DFT results

When B2 TiRu in Pm-3m (at 6 GPa) is calculated with PBE, the volume is 14 Å³/atom. In experiments on TiRu (Pm-3m) at ambient pressure, the volume is 14.42 Å³/atom (diffraction).